Simulation summary

## HfZrPd4Ga2 (P-6m2)
DFT-r2SCAN results
mean atomic volume: 16.9 A^3/atom

## CuSi2P3 (Cc)
DFT-r2SCAN results
bulk modulus K: 105 GPa

## MnNi₃ (I4/mmm, #139)
DFT-r2SCAN results
net spin moment: 1.41 μ_B/atom
measured: MnNi3 (Cu3Au type, Pm-3m): saturation moment per atom 1.1 μB (0 K, ordered)

## Cr(BF4)F2 (C2/m)
r²SCAN+U results
net spin moment: 0.00 μ_B/atom

## 1T-PtSe2 (P-3m1)
optB88-vdW results
elastic stiffness constant C33: 24.94 GPa
elastic stiffness constant C44: 19.13 GPa
Poisson's ratio (Hill): 0.249
measured: PtSe2 (layered, P-3m1): C33 31.8 GPa (film, low-frequency Raman and coherent phonon spectroscopy)

## α-GeTe (R3m, #160), palladium interstitial (Pdᵢ), at the defect's most favorable μ limit
r²SCAN+rVV10 with HSE06 band edges results
remark: further charges may be stable
defect formation energy E^f for a mid-gap Fermi level: 1.42 eV

## HgBeS2 (Pna21), Hg vacancy
r²SCAN with HSE06 band edges results
remark: further charges may be stable
E_ZPL (electron capture, initial charge -1): 1.78 eV
relaxation energy for electron capture in charge state -1: 0.43 eV
average vibrational quantum for electron capture by a centre of charge -1: 44 meV
classical ΔE_b for nonradiative electron capture at charge -1: 1.05 eV
peak emission energy E_em for electron capture at charge -1 (if radiative): 1.35 eV
PL band width W(300 K) for electron capture by the -1 state: 0.39 eV

## LaIr₅ (P6/mmm, #191)
DFT-r2SCAN results
interband ε_2 at 0.5 eV: 152
interband ε_2 at 0.75 eV: 84
interband ε_2 at 1 eV: 53
interband ε_2 at 1.25 eV: 45
interband ε_2 at 1.5 eV: 35
interband ε_2 at 2 eV: 20

## GaAl3Sb4 (Pmn21), interstitial H
the study of a defect (r²SCAN, against HSE06's band edges) results
mid-gap defect formation energy in the most favourable chemical-potential limit: 1.69 eV

## SrLi₂Al₃ (P6/mmm, #191)
SG4 results
bulk modulus K: 44 GPa

## V₃W₁₃SnAs (Amm2, #38)
DFT-r2SCAN results
remark: the magnetic order is undecided
net spin moment: 0.00 μ_B/atom

## SrCuAl (C2/m, #12)
DFT-r2SCAN results
heat of formation: -0.21 eV/atom

## RhNi₂Cu₂Al₅ (P4mm, #99), biaxial ε_∥ = -1%, (001) plane
r²SCAN+SOC results
DOS near E_F (about ±0.2 eV): 0.319 states/eV per atom
mean biaxial stress (tension positive): -1.895 GPa

## Y₅Ru₄In (P4/mmm, #123)
DFT-r2SCAN results
plasma frequency: 5.29 eV
root-mean-square Fermi velocity: 6.40 ×10⁵ m/s
bulk resistivity × electron mean free path: 11.7 ×10⁻¹⁶ Ω m²
minimum unscreened plasma frequency: 4.47 eV
maximum plasma frequency: 5.66 eV
resistivity–mean free path product along the best axis: 10.4 ×10⁻¹⁶ Ω m²

## Ga₂Te₅ (I4/m, #87)
DFT-r2SCAN results
calculated E_gap: 1.28 eV
measured: Ga2Te5 (I4/m): smallest direct gap 1.36 eV (film, optical absorption corrected for scattering)

## Pb₆CdS₇ (I4/mmm, #139), biaxial ε_∥ = +1%, (001) plane
AM05 results
calculated min. direct gap: 0.803 eV

## CH4N2S (Pmc21), at 1 GPa
HSE06+D3 results
unit-cell edge length a: 8.336 Å
unit-cell parameter b: 5.418 Å
lattice parameter c: 7.144 Å
density: 1.567 g/cm3
average nearest-neighbour interatomic distance: 1.138 Å
d_min(N–first shell): 1.010 Å
measured: CH4N2S (Pmc21): a = 8.519 Å (123 K, diffraction, on the paper's own axes)

## HfAgGe (I4/mmm, #139)
DFT-r2SCAN results
second-order elastic constant C11: 206 GPa
second-order elastic constant C12: 127 GPa
second-order elastic constant C13: 70.2 GPa
second-order elastic constant C33: 219 GPa
second-order elastic constant C44: 49.3 GPa
second-order elastic constant C66: 123 GPa

## NaBi2MnO6 (R3)
r²SCAN+U results
m_e* (∥ ab): 3.7 m₀
c-axis electron effective mass: 5.3 m₀

## chalcopyrite CuGaS₂
DFT-r2SCAN results
mean atomic volume: 18.6 A^3/atom
measured: volume 18.75 Å³/atom (diffraction)

## Mg₁₄NbSb (P6̄m2, #187), recoil-free γ-ray resonance absorption by antimony-121
DFT-r2SCAN results
Sb IS vs. InSb: -0.53 mm/s
Sb quadrupole coupling constant: 0.93 mm/s
zz component of the Sb electric-field-gradient tensor in its principal axis system: -2.11 ×10²¹ V/m²
asymmetry parameter η of the Sb EFG tensor: 0.09

## YOF (Pnma, #62), native fluorine interstitial (Fᵢ)
r²SCAN with HSE06 band edges results
remark: further charges may be stable
E_ZPL (electron capture, initial charge 0): 5.48 eV
relaxation energy for electron capture in charge state 0: 1.52 eV
average vibrational quantum for electron capture by a centre of charge 0: 51 meV
Huang–Rhys factor S (lower bound, electron capture, q = 0): 30.0
classical ΔE_b for nonradiative electron capture at charge 0: 2.59 eV
peak emission energy E_em for electron capture at charge 0 (if radiative): 3.96 eV

## Er₃CuGeS₇ (P6₃, #173)
DFT-r2SCAN results
maximum phonon wavenumber: 433 cm⁻¹
ω_LO,max at Γ: 433 cm⁻¹
mean vibrational frequency: 204 cm⁻¹
Debye temperature Θ_D based on the mean phonon frequency ⟨ω⟩: 391 K
largest phonon band gap: 25 cm⁻¹
vibrational energy at 0 K: 37.9 meV/atom

## Cr₃Se₈ (R3̄, #148)
DFT-HSE06 results
calculated direct band gap: 1.13 eV

## Zn₂SiSe₄ (I4̄2m, #121)
DFT-r2SCAN results
remark: signs depend on the cell's orientation
r41^ion: -0.77 pm/V
r63^ion: -0.23 pm/V

## double perovskite Ba₂ErSbO₆, temperature: 300 K
DFT-r2SCAN results
Λ_median of heat-carrying phonons: 10 nm
median v_g of heat-carrying phonons: 2.8 km s⁻¹
median relaxation time of heat-carrying phonons: 4.8 ps

## Y₃RhCu₂ (P3̄m1, #164)
DFT-r2SCAN results
worst-axis ρ_0λ: 11.5 ×10⁻¹⁶ Ω m²

## P₂Se₂O₉ (Cc, #9)
DFT-r2SCAN results
remark: signs depend on the cell's orientation
purely electronic Pockels coefficient r51: 0.21 pm/V
purely electronic Pockels coefficient r11: -0.59 pm/V
purely electronic Pockels coefficient r33: 1.37 pm/V
purely electronic Pockels coefficient r31: -0.42 pm/V
purely electronic Pockels coefficient r13: 0.19 pm/V
purely electronic Pockels coefficient r62: -0.65 pm/V

## Hf4CoNi3Si4 (Pm)
MACE-MPA-0 (machine-learned potential) results
bulk modulus K: 166 GPa

## ZnSn₃ (I4/mmm, #139)
DFT-r2SCAN results
direction-averaged ω_p: 10.21 eV
free-carrier plasma energy in the ab plane: 10.38 eV
ω_p ∥ c: 9.845 eV
orientation-averaged ρλ product: 6.964 10⁻¹⁶ Ω m²
basal-plane ρλ: 6.747 10⁻¹⁶ Ω m²
out-of-plane (c-axis) ρλ product: 7.442 10⁻¹⁶ Ω m²

## CaCO₃(101̄4) (calcite structure)–Re(0001) interface
r²SCAN+rVV10 results
remark: this method failed a lab check: a work of adhesion's change between two substrates
work of interfacial separation per unit area: 0.90 J/m2
metal–substrate work of adhesion W_a (not exceeding 2σ_metal): 0.90 J/m2
contact angle (CA): 136 deg

## CaLaRhCu (Amm2, #38)
DFT-r2SCAN results
Cu 3d electron count per atom (filled states): 9.7
normalized first moment of the occupied Cu 3d projected density of states about E_F: -3.12 eV